First-principles data

We ran r2SCAN+rVV10 on Pa-3 RuS2(100) on Cmcm Sr3Sn2O7(100) and found that its ideal work of separation (W_sep) is 0.983 J/m², its minimum atom–atom distance between film and substrate is 2.56 Å and its interfacial dipole shift is 2.09 eV.
When Ba2GeSi (P21/m) is calculated with r2SCAN, the real dielectric function ε1(633 nm) is 8.5 and the absorptive part ε2 of the complex permittivity for 633 nm light is 11.
When AsP (R3̄m) (300 K) is calculated with r2SCAN+rVV10, the 100 × F_cubic/F_harmonic at classical thermal displacements is 17, the 4ph percentage of the scattering rate of heat-carrying modes is 17 and the Wigner coherence term as a percentage of total κL is 0.00.
When 1T-platinum(IV) sulfide (+2.25% shear deformation between [11̄00] and [0001]) is calculated with HSE06+D3, the calculated VBM–CBM gap is 1.30 eV. As measured, unstrained PtS2 (P-3m1) has a band gap of 0.95 eV.
We ran r2SCAN on TaLaSr₂O₆ (P2₁/c) and found that its E_form is -3.37 eV per atom.
When PdNiLa₂O₆ (C2/m) is calculated with r2SCAN+U, the calculated VBM–CBM gap is 1.78 eV.
We ran r2SCAN+rVV10 with HSE06 band edges on Al on Hg's site in AgHg2AlTe4 (I-42m) and found that its donor level (+/0) above Ev is 0.96 eV and its donor level (+/0) below Ec is 0.00 eV.
When monazite-type lead chromate is calculated with r2SCAN, the rigidity modulus is 21.6 GPa, the Young modulus is 56.4 GPa, the Poisson ratio is 0.30, the ρ_calc is 6.09 g/cc, the hydrostatic bulk modulus is 47.4 GPa and the elastic anisotropy (universal index) is 1.1. When it is measured, the density is 6.108 g/cm³ (crocoite, calculated from X-ray cell) and the bulk modulus is 57 GPa (powder, 295 K, X-ray diffraction in a diamond cell).
When glassy Hf-Si-Y-O-N (cation ratio Hf:Si:Y = 59:23:18, N/(N+O) = 0.24) is calculated with r2SCAN+rVV10 (remark: a learned potential made the glass; this method failed its lab check; its conductivities tend to be low), the kAF (T = 300 K) is 0.735 W/(m·K) and the coefficient of thermal diffusivity at 300 K is 0.316 mm²/s.
We ran r2SCAN+rVV10 on C₂₀H₁₂O₅W (P1̄) and found that its E_form is -0.12 eV per atom.
When ZnBeCo₂ (P4/mmm) is calculated with r2SCAN, the bulk modulus K is 166 GPa.
We ran r2SCAN on a (100)-oriented BiPdCa surface (Pnma) and found that its WF is 2.66 eV.